formula  symmetry  system  theory  remark  result  lab value
Hf₃Pt₂CoAl₃  P6̄2m  -  HSE06 hybrid DFT  -  density of electronic states g(E) within roughly 0.2 eV on either side of the Fermi level 0.380 states/eV per atom  -
CsRbAuF₆  Cm  ε_biax = +1% in the (010) plane  r2SCAN meta-GGA  doubtful: the average over energy may be far from the value at the Fermi level itself, and can even change the other way  density of electronic states g(E) within roughly 0.2 eV on either side of the Fermi level 0.599 states/eV per atom  -
Ge2RuNbO6  R3  -  r2SCAN+rVV10  -  density of electronic states g(E) within roughly 0.2 eV on either side of the Fermi level 0.364 states/eV per atom; electron spin polarization in an energy window around EF -70.80 %; largest on-site spin moment 0.556 μB  -
RhLi₇  Fm3̄m  -  SG4  -  density of electronic states g(E) within roughly 0.2 eV on either side of the Fermi level 0.402 states/eV per atom; Hill-averaged shear modulus GH 10.94 GPa; aggregate Young's modulus Y (VRH) 29.02 GPa; elastic stiffness c11 33.41 GPa; elastic stiffness c12 24.97 GPa; elastic stiffness c44 20.27 GPa  -
anti-ThCr2Si2-type La₂BiO₂  -  [001]–[100] shear strain: +1.12%  HSE06 hybrid DFT  -  density of electronic states g(E) within roughly 0.2 eV on either side of the Fermi level 0.126 states/eV per atom; E_strained − E_unstrained 0.205 meV per atom; shear stress 0.249 GPa  -
V₂Ni₃  Cmcm  -  r2SCAN meta-GGA  -  density of electronic states g(E) within roughly 0.2 eV on either side of the Fermi level 0.814 states/eV per atom; electron spin polarization in an energy window around EF 7.59 %; largest on-site spin moment 0.744 μB  -
YRu₂GeSi  I4mm  -  HSE06 hybrid DFT  doubtful: the average over energy may be far from the value at the Fermi level itself, and can even change the other way  density of electronic states g(E) within roughly 0.2 eV on either side of the Fermi level 0.356 states/eV per atom  -
WTiO4  Pmc21  (110) surface, 7.2 Å film  GGA-PBEsol  -  density of electronic states g(E) within roughly 0.2 eV on either side of the Fermi level 0.579 states/eV per atom  -
Zn₄Al(0001)  R3̄m  10.9 Å thick film  GGA-PBEsol  -  density of electronic states g(E) within roughly 0.2 eV on either side of the Fermi level 0.322 states/eV per atom  -
CaPd3Ge  Imma  on the lattice of BaPd3Ge  r2SCAN-L  -  density of electronic states g(E) within roughly 0.2 eV on either side of the Fermi level 0.425 states/eV per atom  -
VMo₈  I4/mmm  ε_biax = +1.6% in the (001) plane  GGA-PBEsol  -  density of electronic states g(E) within roughly 0.2 eV on either side of the Fermi level 0.575 states/eV per atom; E_strained − E_unstrained 11.74 meV per atom; avg. in-plane stress (+ = tension) 7.888 GPa  -
Mg₂AuN  R3̄m  -  mTASK  -  density of electronic states g(E) within roughly 0.2 eV on either side of the Fermi level 0.146 states/eV per atom  -
SrAu5Zn  I-4m2  at 5 GPa  GGA-PBEsol  doubtful  density of electronic states g(E) within roughly 0.2 eV on either side of the Fermi level 0.411 states/eV per atom  -
CuO (copper(II) oxide)  P4₂/mmc  -  r2SCAN meta-GGA  -  density of electronic states g(E) within roughly 0.2 eV on either side of the Fermi level 0.541 states/eV per atom; Fermi velocity averaged over the Fermi surface 3.053 10⁵ m/s; unscreened plasma energy averaged over polarisation directions 3.678 eV; bare in-plane plasma frequency ωp,ab 3.072 eV; ħω_p,c 4.659 eV; direction-averaged ρλ 12.05 10⁻¹⁶ Ω m²  -
Ti2Ru3Al  P4/mmm  +3.6% biaxial strain in the (001) plane  r2SCAN meta-GGA  -  density of electronic states g(E) within roughly 0.2 eV on either side of the Fermi level 0.458 states/eV per atom; E_strained − E_unstrained 48.96 meV per atom; avg. in-plane stress (+ = tension) 14.83 GPa  -
Ni₂AuCu₈  -  thin (001)-oriented layer, ~11 Å thick, indexed on the ordered crystal's axes, outermost Cu replaced by Ag  HSE06 hybrid DFT  -  density of electronic states g(E) within roughly 0.2 eV on either side of the Fermi level 0.273 states/eV per atom  -
Ti₃Ru  Immm  ε_biax = +1% in the (001) plane  HLE17  -  density of electronic states g(E) within roughly 0.2 eV on either side of the Fermi level 1.276 states/eV per atom; Fermi velocity averaged over the Fermi surface 2.490 10⁵ m/s  -
ZrCuAl₅  P4/mmm  -  MS2  -  density of electronic states g(E) within roughly 0.2 eV on either side of the Fermi level 0.484 states/eV per atom  -
Nb₂B₃  Imm2  lattice parameters set to W₂B₃ values  MS2  -  density of electronic states g(E) within roughly 0.2 eV on either side of the Fermi level 0.414 states/eV per atom  -
Ca₂CuO₃ (dicalcium cuprate)  Immm  15 GPa  PBEsol+U  -  density of electronic states g(E) within roughly 0.2 eV on either side of the Fermi level 0.110 states/eV per atom  -
Ca2Cu2PAs  P-6m2  -0.8% uniaxial strain along [1-100]  r2SCAN meta-GGA  -  density of electronic states g(E) within roughly 0.2 eV on either side of the Fermi level 0.113 states/eV per atom; E_strained − E_unstrained 0.667 meV per atom; axial stress under uniaxial loading (tensile positive) -1.338 GPa  -
YPd₂Al  P6₃/mmc  (0001) plane strained biaxially by +2%, remaining dimensions unchanged  r2SCAN meta-GGA  -  density of electronic states g(E) within roughly 0.2 eV on either side of the Fermi level 0.552 states/eV per atom; E_strained − E_unstrained 11.93 meV per atom; avg. in-plane stress (+ = tension) 4.918 GPa  -
Ti2Co3  I4/mmm  on the lattice of Fe2Co3  MS1  -  density of electronic states g(E) within roughly 0.2 eV on either side of the Fermi level 0.433 states/eV per atom; electron spin polarization in an energy window around EF 15.00 %; largest on-site spin moment 1.142 μB  -
Mn₃Sn  P6₃/mmc  -  HISS  -  density of electronic states g(E) within roughly 0.2 eV on either side of the Fermi level 0.390 states/eV per atom; electron spin polarization in an energy window around EF -36.87 %; largest on-site spin moment 3.781 μB  ordered moment 3 μB (for Mn, by neutron diffraction)